Simulation summary

Task: estimate the r2SCAN meta-GGA result for Ta2HfSi3C6 in P3m1.
Answer: average volume per atom 12.5 A^3/atom

Q: What does r2SCAN meta-GGA give for Ag2WO4 in Pnnm?
A: The average volume per atom is 13.5 A^3/atom.

Q: What does r2SCAN meta-GGA give for HfNb3 in Immm?
A: The average volume per atom is 18.9 A^3/atom.

Q: What does PET-OMat-S (machine-learned potential) give for AsN3Nb3Ta in Pmm2?
A: The average volume per atom is 12.8 A^3/atom.

Task: estimate the r2SCAN meta-GGA result for Gd3Pt2Tl3 in P-62m.
Answer: average volume per atom 24.3 A^3/atom

Task: estimate the r²SCAN+D4 result for AgGa4InS4Se4 in P-42m.
Answer: average volume per atom 23.7 A^3/atom

Q: What does r2SCAN meta-GGA give for Ge3MnRu4 in I4/mmm?
A: The average volume per atom is 13.5 A^3/atom.

Measurements on unstrained La2CuO4 (Cmce) find a volume of 13.58 Å³/atom (diffraction).
Q: What does PET-MAD-S 1.6 (machine-learned potential) give for T′-lanthanum copper oxide in I4/mmm (+1% isotropic strain within the (110) plane)?
A: The average volume per atom is 14.4 A^3/atom.

Q: What does r2SCAN meta-GGA give for Hf4MnRh3 in P4/mmm?
A: The average volume per atom is 16.8 A^3/atom.

Task: estimate the r2SCAN meta-GGA result for Bi2Hg3KRb2 in R-3m.
Answer: average volume per atom 36.6 A^3/atom

Task: estimate the r²SCAN+rVV10 result for potassium tetrabromogallate in R3c.
Answer: average volume per atom 33.1 A^3/atom

Q: What does HISS give for MgSm2Y in P4mm?
A: The average volume per atom is 38.6 A^3/atom.

Task: estimate the DFT-LDA result for CrRh6Y in P4/mmm.
Answer: average volume per atom 14.1 A^3/atom

Task: estimate the r2SCAN meta-GGA result for CMgN3Sc in R3m.
Answer: average volume per atom 11.1 A^3/atom

In the lab, WS2 (R3m) shows a volume of 17.74 Å³/atom (diffraction).
Q: What does HSE06+D3 give for tungsten(IV) sulfide in P-6m2?
A: The average volume per atom is 19.4 A^3/atom.

Task: estimate the r2SCAN meta-GGA result for Cd2SnGeP3As in Pc.
Answer: average volume per atom 24.9 A^3/atom

Q: What does r²SCAN+rVV10 give for C10H18O6 in P2_1/c?
A: The average volume per atom is 7.0 A^3/atom.

Task: estimate the r2SCAN meta-GGA result for Sc3NiPt2 in P4/mmm.
Answer: average volume per atom 17.0 A^3/atom

Task: estimate the r2SCAN meta-GGA result for Ca3Al2Ge4 in C2/m.
Answer: average volume per atom 22.2 A^3/atom

In experiments on Rb4S4Sn (P-43n), the volume is 33.81 Å³/atom (294 K, diffraction).
Task: estimate the r²SCAN+rVV10 result for Rb4S4Sn in P-43n.
Answer: average volume per atom 33.6 A^3/atom

Q: What does r2SCAN meta-GGA give for Mo3NNb in P4/nmm?
A: The average volume per atom is 13.7 A^3/atom.

Task: estimate the PBEsol+D3 result for CsRbTe in P4/nmm.
Answer: average volume per atom 47.6 A^3/atom

Q: What does r²SCAN+rVV10 give for defect chalcopyrite mercury gallium telluride?
A: The average volume per atom is 31.8 A^3/atom.

Task: estimate the r²SCAN+rVV10 result for V2I5Br in Pmmn.
Answer: average volume per atom 34.1 A^3/atom